Y$_2$Ir$_3$Ge$_5$ [#72] was studied in r2SCAN (remark: metallic, and in good metals electrons carry most of the heat), where its K/μ equals 2.69, its longitudinal wave speed c$_L$ equals 4.71 km/s, its transverse speed of sound equals 2.35 km/s, its average elastic wave velocity v$_m$ equals 2.63 km/s, its Debye temperature equals 300 K and its minimum lattice thermal conductivity equals 0.76 W m-1 K-1.
Hf$_8$Te$_7$Se$_{32}$S [#12] was studied in vdW-DF-cx, where its V/N equals 26 Å3/atom.
Within r2SCAN+rVV10 with HSE06 band edges, P21/m HfS3(001) on R-3m GeSb2Te4(0001) is found to have a band offset VBM(film) − VBM(substrate) of -2.04 eV.
WMnCo [#74] was studied in r2SCAN, where its reflectance at a wavelength of 450 nm equals 59 %, its reflectance at a wavelength of 550 nm equals 59 %, its reflectance at a wavelength of 633 nm equals 59 % and its reflectance at a wavelength of 650 nm equals 60 %.
CaSnN2 [R-3m, no. 166] was studied in r2SCAN, where its Ca root mean square displacement (1D RMSD) at 298 K equals 0.069 Å, its Sn root mean square displacement (1D RMSD) at 298 K equals 0.056 Å and its N root mean square displacement (1D RMSD) at 298 K equals 0.067 Å.
TaNi$_3$(001) deposited on rhombohedral Ga$_2$O$_3$(0001) was studied in r2SCAN+rVV10, where its closest atomic contact across the interface equals 2.08 Å and its dipole potential step across the interface equals 0.10 eV.
Within HISS, YTiN$_2$ [#12] is found to have a density of states N(E) averaged over approximately E$_F$ ± 0.4 eV of 0.244 states/eV per atom.
Within r2SCAN, Eu$_2$Hf$_2$O$_7$ pyrochlore is found to have an electric field gradient V$_{zz}$ at Hf of 34.6 ×10²¹ V/m², a (V$_{xx}$ − V$_{yy}$)/V$_{zz}$ at the Hf site of 0.00, a Hf quadrupolar coupling constant C$_Q$ (absolute value) of 2820 MHz and a highest ν$_{NQR}$(Hf) of 604 MHz.
Within r2SCAN, Zr$_4$Au$_2$In$_5$ [#10] is found to have an elastic shear modulus of 53.1 GPa, an elastic modulus (E) of 136 GPa, a Poisson's ratio (μ) of 0.28, a ρ$_{calc}$ of 9.42 g/cm3, a K of 103 GPa and a universal anisotropic index of 0.09.
Interstitial hydrogen ($\mathrm{H_{i}}$) in clinoenstatite (MgSiO$_3$) [#14] (at the chemical potential limit most favorable to the defect) was studied in r2SCAN with HSE06 band edges, where its charge-state +1 formation energy (E$_F$ at the VB maximum) equals -2.16 eV and its charge-state -1 formation energy (E$_F$ at the VB maximum) equals 7.06 eV.
Within HSE06, chalcopyrite CdSiP$_2$ is found to have a V/N of 21 Å3/atom.
BaCaNiF$_7$ [#14] was studied in r2SCAN+U, where its enthalpy of formation equals -3.3 eV/atom.
Within r2SCAN, BaLaFeO$_4$ [#107] is found to have a frequency of the lowest Γ-point optical mode (negative values denote imaginary frequencies) of 90.71 cm⁻¹.
Hf$_5$CrSb$_2$ [#140] was studied in r2SCAN, where its elastic shear modulus equals 65 GPa and its elastic modulus (E) equals 165 GPa.
Pb2HfSe4 [I4/mmm] was studied in r2SCAN, where its V/N equals 29 Å3/atom.
Within r2SCAN, CaTiF$_6$ [#12] is found to have a V/N of 17 Å3/atom. In experiments on CaTiF6 (R-3m), the volume is 16.99 Å³/atom (diffraction).